Simulation summary

Experiment gives Pd3Zr (P63/mmc) a = 5.612, c = 9.235 Å (DO24). We ran vdW-DF3-opt2 on D024 Pd3Zr (space group P63/mmc, hexagonal) and found that its a-axis length is 5.639 angstrom and its c lattice constant is 9.268 angstrom. We ran PET-OMAD-S (machine-learned potential) on the (100) surface of Zr3N2 (space group Immm) (9.8 Å film) and found that its specific surface energy is 2.64 J m-2. We ran PET-OMat-S+D3(BJ) (machine-learned potential) on ordered W0.5Mo0.5Se0.25S1.75 (space group P1, triclinic) and found that its V/N is 17.9 Å^3/atom. When Al on Mg's site in MgHgS2 (space group P3m1) (in the growth that favours it most) is calculated with r²SCAN with HSE06 band edges, the E_f(q = +1, EF = E_VBM) is -1.01 eV and the E_f(q = 0, EF = E_VBM) is 0.70 eV. When Ta2Mn2Mg2O9 (space group P-3c1, trigonal) is calculated with r²SCAN+U, the average electron effective mass is 1.70 m₀. When mobile electrons in AgYOTe (space group P4/nmm, tetragonal) is calculated with r²SCAN + SOC, the S (900 K, doping 1e+18 cm⁻³) is -781 μV K⁻¹, the S (900 K, doping 1e+19 cm⁻³) is -583 μV K⁻¹, the S (900 K, doping 1e+20 cm⁻³) is -386 μV K⁻¹ and the S (900 K, doping 1e+21 cm⁻³) is -194 μV K⁻¹. When a-C69H31 (mass density 1.988 g cm⁻³) is calculated with r²SCAN+rVV10 (remark: a learned potential made the glass; this method failed its lab check; its conductivities tend to be low), the kAF (T = 600 K) is 1.87 W m-1 K-1. We ran GGA-PBEsol on Rh2FeHf3 (space group P4/mmm, tetragonal) and found that its DOS within ~0.2 eV of EF is 0.742 states/eV per atom, its spin polarization P close to the Fermi level is 14.68 % and its highest spin moment of any atom is 0.489 Bohr magnetons. When MnBaSb2 (space group I4/mmm, tetragonal) is calculated with r²SCAN+rVV10, the ⟨V_Bader⟩(Ba) is 28.4 Å3, the ⟨V_Bader⟩(Mn) is 16.2 Å3 and the ⟨V_Bader⟩(Sb) is 38.4 Å3. When lanthanum orthoantimonate (space group I41/a, tetragonal) is calculated with HSE, the computed smallest direct gap is 4.59 eV, the computed band-gap energy (incl. SOC) is 4.58 eV and the computed minimum direct band gap with spin-orbit coupling is 4.58 eV. In experiments on SiC (P63mc), the volume is 10.34 Å³/atom (8-layer polytype, diffraction). We ran HSE on 8H-SiC (space group P63mc) and found that its V/N is 10.3 Å^3/atom. When electrons in AgP3S6 (space group P2/c) is calculated with HSE06 + SOC, the maximum power factor per unit relaxation time (PF/τ) at 300 K is 11 ×10¹⁰ W/(m K² s), the maximum power factor per unit relaxation time (PF/τ) at 600 K is 24 ×10¹⁰ W/(m K² s) and the maximum power factor per unit relaxation time (PF/τ) at 900 K is 32 ×10¹⁰ W/(m K² s).